Computed values

Ta2GaC MAX phase (P63/mmc) by phonons alone in PBEsol, at 300 K → electron MFP at 300 K 7.8 nm
IrAg₃ (Pm3̄m, No. 221) by WC (remark: doubtful: it includes the strain energy of another functional's geometry) → alloy formation energy referenced to the Fm3̄m phases of iridium and silver 413.7 meV per atom
potassium iodide (Fm3̄m, No. 225) by HSE06 → theoretical direct gap Eg,dir 5.126 eV [observed: band gap 6.07 eV (NaCl structure)]
thorium nitride chloride (P4/nmm, No. 129) by rev-vdW-DF2 → crystal density 8.10 g/cm^3, formation energy ΔEcp relative to the most competing phases -295 meV per atom
ZrTaTe6 (P-1) by r2SCAN → volume 29.4 A^3/atom
HfMoC2 (R-3m) by r2SCAN → magnetization M 0.00 μB/atom
Bi4Se3S3 (Pmc21) by HSE06 → theoretical smallest direct band-gap energy Eg,dir 1.70 eV
hexagonal lanthanum(III) oxide (P3̄m1, No. 164), uniaxially strained by -2% along [0001] by PBE → ε(0) 29.0 [observed: unstrained La2O3 (P-3m1): static permittivity 30 (approximate value)]
CaCs₂F₄ (I4/mmm, No. 139) by r²SCAN, of the electrons alone, at long wavelengths → refr. index 1.496, linear birefringence 0.005
TaTl₂CsS₄ (I4̄2m, No. 121) by r2SCAN → magnetization M 0.00 μB/atom
cubic lithium iodide by r²SCAN+D4 → crystal density 4.14 g/cm^3 [observed: density 4.061 g/cm³ (single crystal, 298 K)]
HgSeO₂F (P1̄, No. 2) by r²SCAN+rVV10 → crystal density 6.35 g/cm^3, formation energy ΔEcp relative to the most competing phases 37 meV per atom, cohesive energy 2.97 eV atom⁻¹
Ge2BiAsTe5 (P3m1) by HSE06@PBE → theoretical direct gap Eg,dir 0.624 eV
B2 IrAl (Pm-3m) by PBEsol → volume 13.4 A^3/atom
copper, at 8 GPa by PBE → volume 11.4 A^3/atom [observed: Cu (Fm-3m) at ambient pressure: volume 11.81 Å³/atom (diffraction)]
Si₉Sb (I4̄m2, No. 119) by r²SCAN+rVV10, for the best-conducting or the mean polarisation → first plasmon energy Ep (best-conducting or mean polarisation) 17.10 eV
GaAg₂BS₄ (I4̄, No. 82) by an optimally tuned hybrid (PBE-based, with a spin-orbit correction) → theoretical difference between the minimum direct gap and the fundamental gap with the optimally tuned hybrid functional 0.13 eV
Mg₃Na₂Cl₈ (R3̄m, No. 166) by r²SCAN+rVV10 → crystal density 2.24 g/cm^3, formation energy ΔEcp relative to the most competing phases 4 meV per atom, cohesive energy 3.60 eV atom⁻¹
In₃Cu₃Se₄Br₄ (P4̄, No. 81) by r2SCAN → volume 27.8 A^3/atom
RhTaP (Pnma, No. 62), compare: mixture by PBEsol → DFT energy gap at the PBEsol level 0.00 eV [observed: band gap 0 eV (C37 (Co2Si type), a metal, no gap)]
Mo₂WTa (F4̄3m, No. 216) by SevenNet-l3i5 (machine-learned potential) → K0 285 GPa
rhombohedral germanium monotelluride by r²SCAN+rVV10 with independent particles and G0W0's gap, where absorption reaches 1 per μm (remark: by direct transitions alone, 0.27 eV above the indirect gap) → E(α = 1 μm⁻¹) 0.98 eV
Na₂Te₃ (Immm, No. 71) by r²SCAN+rVV10 → theoretical Kane parameter Ep for the transition across the lowest direct bandgap 0.01 eV
GaCs₂TeI₃ (Amm2, No. 38) by r²SCAN+rVV10 → theoretical bandgap 0.88 eV
Co₄MnY (P6/mmm, No. 191), transition: Curie by PBE force theorem, mean field → MFA Curie temperature from force-theorem Jij 1324 K
FeAs2 (Pnnm), -1.5% uniaxial strain along [100] by r2SCAN → E_strained − E_unstrained 3.108 meV per atom, σ (uniaxial, tension positive) -4.419 GPa
ZnMgSe₂ (R3̄m, No. 166), [112̄0]–[0001] shear strain: +3.38% by GLLB-SC (remark: doubtful) → conduction-band effective mass 0.30 m0
Zn₂MgTe₃ (Pmm2, No. 25), neutral v_Zn center (site 2 of 3), 24-atom supercell, elemental reference states by PBE → energy of formation 2.52 eV
InSc₄N₅ (I4/m, No. 87), +1% (001) biaxial strain by r2SCAN → out-of-plane strain normal to (001) -0.643 %
Fe₄Tl₃F₁₃ (I4/mmm, No. 139) by r2SCAN → formation energy per atom -2.30 eV atom⁻¹
Sc2AlN3 (P3m1) by PBEsol → K0 159 GPa
Nb₂ZrCN₂ (Immm, No. 71), (010) slab, t_film = 9.0 Å by r2SCAN → γ_surf 1.46 J/m2